1. Ga2InN3 (P3m1): PET-OMAD-S (machine-learned potential) absolute entropy at 298.15 K 115.50 J/(mol K)
2. Mg2BaSb2 (P-3m1): DFT-PBEsol absolute entropy at 298.15 K 195.05 J/(mol K)
3. YTlTe2 (R-3m): DFT-PBEsol absolute entropy at 298.15 K 197.68 J/(mol K)
4. BaHI (P4/nmm): DFT-PBEsol absolute entropy at 298.15 K 105.96 J/(mol K)
5. 2H-elemental silver (Ag), started as hcp: DFT-PBEsol absolute entropy at 298.15 K 41.78 J/(mol K); vs observed: Ag (Fm-3m): standard entropy = 42.6 J/(mol K) (298.15 K, evaluated compilation)
6. BAlN2 (P-4m2): DFT-PBEsol absolute entropy at 298.15 K 29.984 J/(mol K)
7. CaMgO2 (R-3m): PET-OMAD-S (machine-learned potential) absolute entropy at 298.15 K 70.32 J/(mol K)
8. Al2PN (R3m): PET-OMAD-S (machine-learned potential) absolute entropy at 298.15 K 69.00 J/(mol K)